| formula | symmetry | method | estimated Stokes shift of Ce³⁺ [eV] | estimated width of each of Ce³⁺'s two emission bands at 300 K [meV] |
|---|---|---|---|---|
| Al3BaLiN4 | P42/m | an estimate of Ce³⁺'s light (PBEsol ΔSCF and a learned potential's force constants) | 0.08 | 128 |
| LaMg2N4P | I-42m | an estimate of Ce³⁺'s light (r2SCAN+U ΔSCF and a learned potential's force constants) | 0.20 | 186 |
| Cs2LuS8Si2Y | C2 | an estimate of Ce³⁺'s light (PBEsol ΔSCF and a learned potential's force constants) | 0.28 | 209 |
| Ca2HfO4 | Pbca | an estimate of Ce³⁺'s light (PBEsol ΔSCF and a learned potential's force constants) | 0.31 | 229 |
| LiBaGa3N4 | P42/m | an estimate of Ce³⁺'s light (r2SCAN+U ΔSCF and a learned potential's force constants) | 0.10 | 132 |